First-principles data

tau-manganese aluminum in P4/mmm, (110) in-plane biaxial strain of -2.4%, no out-of-plane cell relaxation / HSE06 hybrid DFT (remark: doubtful) / lowest zone-center optical phonon frequency (negative if imaginary): 262.1 cm⁻¹
MoCu5 in Cmmm, at the lattice parameters of MoIr5 / BEEF-vdW / mean density of states in a window of roughly ±0.2 eV centred on E_F: 1.139 states/eV per atom
HfTa2C in Cmmm, uniaxial strain ∥ [100]: +3% / r2SCAN meta-GGA / longest center-to-vertex distance in the Ta coordination polyhedron: 2.134 Å / average transverse strain: -0.572 %
Ac2GaAlO6 in Fm-3m / r2SCAN + spin-orbit coupling / VB spin splitting: 0.00 meV / α (VB spin splitting): 0.00 eV Å / magnitude of the conduction-band spin splitting: 0.00 meV / SOC-induced spin-splitting parameter α (conduction band): 0.00 eV Å
(110) TiCrMnAl surface in F-43m, film thickness 4.2 Å / r2SCAN meta-GGA (remark: doubtful) / specific surface energy: 1.93 J/m²
Cu4Au4Al3 in I4/mmm / r2SCAN meta-GGA / 450 nm reflectance: 57 % / 550 nm reflectance: 69 % / 633 nm reflectance: 78 % / 650 nm reflectance: 78 %
PbVF7 in P-1 / r2SCAN+rVV10 / E_hull: 0.0 meV/atom / atomization energy per atom: 4.47 eV per atom / mass density: 5.67 g/cc / formation energy with SOC: -2.847 eV per atom
NbIr3In2 in P4/mmm / r2SCAN meta-GGA / unscreened Drude plasma frequency ħω_p: 5.85 eV / smallest eigenvalue of the unscreened plasma frequency tensor: 5.68 eV / lowest bulk plasmon energy: 13.08 eV / solar absorptance α_s (opaque): 40 % / daylight transmittance of a 10 nm film: 24 % / bandwidth of hyperbolic dispersion: 0.00 eV
Ag2MgGeO4 in I-4, Mg-site Al (Al_Mg), in equilibrium with the host's decomposition products / r2SCAN with HSE06 band edges (remark: further charges may be stable) / defect formation energy with E_F halfway between the VBM and CBM: -0.05 eV
ordered Cd0.875Zn0.125Te in F-43m, Zn-site Li (Li_Zn) / DD-RSH-CAM / acceptor ionization energy (0/-): 0.08 eV / transition level ε(0/-) measured down from the CBM: 1.93 eV
TmAsSe in Pnma / r2SCAN meta-GGA / 450 nm reflectance: 33 % / 550 nm reflectance: 47 % / 633 nm reflectance: 49 % / 650 nm reflectance: 50 %
ScPt7Si2 in I4/mmm / r2SCAN meta-GGA / unscreened Drude plasma frequency ħω_p: 4.15 eV / smallest eigenvalue of the unscreened plasma frequency tensor: 3.56 eV / lowest bulk plasmon energy: 17.73 eV / solar absorptance α_s (opaque): 42 % / daylight transmittance of a 10 nm film: 17 % / bandwidth of hyperbolic dispersion: 0.00 eV
ordered ZnSe0.8S0.2 in I-4 / r2SCAN+rVV10 / mass density: 5.15 g/cc / energy relative to the most stable decomposition products: 3 meV/atom / atomization energy per atom: 3.08 eV per atom
PtAuSb in C2/m / r2SCAN meta-GGA / interband part of Im ε(ω) at a photon energy of 0.5 eV: 90 / interband part of Im ε(ω) at a photon energy of 0.75 eV: 69 / interband part of Im ε(ω) at a photon energy of 1 eV: 48 / interband part of Im ε(ω) at a photon energy of 1.25 eV: 41 / interband part of Im ε(ω) at a photon energy of 1.5 eV: 33 / interband part of Im ε(ω) at a photon energy of 2 eV: 20
VRh in Pm-3m / HSE06 hybrid DFT / atomic volume: 14.1 Å³ per atom; vs measured: VRh (P4/mmm): volume = 13.58 Å³/atom (diffraction)
Cu2MnSnTe2S2 in C2 / r2SCAN meta-GGA / bulk elastic modulus: 58 GPa
CaPtNpO6 in P-31c / r2SCAN meta-GGA / minimum Pt–O interatomic distance: 2.02 Å / minimum Np–O interatomic distance: 2.08 Å / minimum Ca–O interatomic distance: 2.36 Å
amorphous In0.53Ga0.37Si0.1Ox / r2SCAN with HSE06's shift (remark: a learned potential made the glass) / refractive index n at λ = 633 nm: 1.976
Zr2Rh6C in Fm-3m / r2SCAN meta-GGA / second-order elastic constant C11: 351 GPa / second-order elastic constant C12: 184 GPa / second-order elastic constant C44: 117 GPa
Hf4FeCoP2 in Pm / r2SCAN meta-GGA / Fe-site V_zz: 5.82 ×10²¹ V/m² / η_Q(Fe): 0.40 / Co-site V_zz: -2.63 ×10²¹ V/m² / η_Q(Co): 0.90 / Co quadrupolar coupling constant C_Q (absolute value): 26.7 MHz / highest nuclear quadrupole resonance frequency of cobalt: 5.22 MHz
Ti12ZnGa3 in P4/mmm / r2SCAN meta-GGA / density of electronic states at ε_F: 0.89 per eV per atom
antifluorite Ir2P (100) contact on rhombohedral CaGa2As2 (10-14) / r2SCAN+rVV10 with HSE06 band edges (remark: this method failed a lab check: a barrier's change between two metals on one substrate) / barrier height Φ_Bn: 0.718 eV / barrier height Φ_Bp: -0.315 eV
amorphous Se0.7As0.25S0.05 / r2SCAN+rVV10 (remark: a learned potential made the glass; this method failed its lab check; its conductivities tend to be low) / Allen-Feldman thermal conductivity at 600 K: 0.141 W/(m·K)
6H-zinc sulfide, vacant Zn site (Va_Zn), on the 2b lattice site, (x, y, z) = (1/3, 2/3, 0.83) / r2SCAN with HSE06 band edges (remark: further charges may be stable) / ZPL position for electron capture by a center of charge -1: 2.18 eV / lattice relaxation energy for electron capture by the -1 charge state: 0.39 eV / average phonon energy for electron capture in charge state -1: 27 meV / lower-bound Huang-Rhys factor for capture of an electron by the defect with charge -1: 14.2 / classical NMP barrier (e⁻ capture, initial charge state -1): 2.05 eV / emission peak energy for radiative electron capture in charge state -1: 1.79 eV
Rb2GaBS4 in Fddd / r2SCAN+rVV10 / Rb-site V_zz: -3.14 ×10²¹ V/m² / η_Q(Rb): 0.88 / Rb quadrupolar coupling constant C_Q (absolute value): 10.1 MHz / highest nuclear quadrupole resonance frequency of rubidium: 5.69 MHz / Ga-site V_zz: -3.15 ×10²¹ V/m² / η_Q(Ga): 0.12
Li3BaMnN3 in R-3 / r2SCAN meta-GGA / formation energy per atom: -0.70 eV per atom
AuGeTe4 in C2/m, (010)-plane biaxial strain: -2.4% / MACE-MPA-0 (machine-learned potential) / lowest zone-center optical phonon frequency (negative if imaginary): -44.16 cm⁻¹
tetragonal Co2B (101) contact on orthorhombic Sb2Se3 (100) / r2SCAN+rVV10 with HSE06 band edges (remark: this method failed a lab check: a barrier's change between two metals on one substrate) / barrier height Φ_Bn: 0.28 eV / barrier height Φ_Bp: 1.06 eV
Mn2Au3Zn in Cmmm / r2SCAN meta-GGA / Mn spin moment magnitude (with SOC): 4.19 Bohr magnetons / total spin moment M_spin with spin–orbit coupling (SOC): 4.46 μB per formula unit
Li3PO4 in I-42m / HSE06 hybrid DFT / lowest zone-center optical phonon frequency (negative if imaginary): 251.8 cm⁻¹
CdSnCl6 in R-3 / LDA+SOC / calculated min. direct gap: 1.804 eV
TiMnAl2 in Cmcm / r2SCAN + spin-orbit coupling / magnetocrystalline anisotropy constant: 0.22 MJ/m³ / anisotropy energy E_ani: 0.085 meV per magnetic atom / anisotropy field B_a: 1.1 T / hardness parameter κ: 1.07 / upper limit of the energy product: 47 kJ/m³ / spin magnetization μ₀M: 0.49 T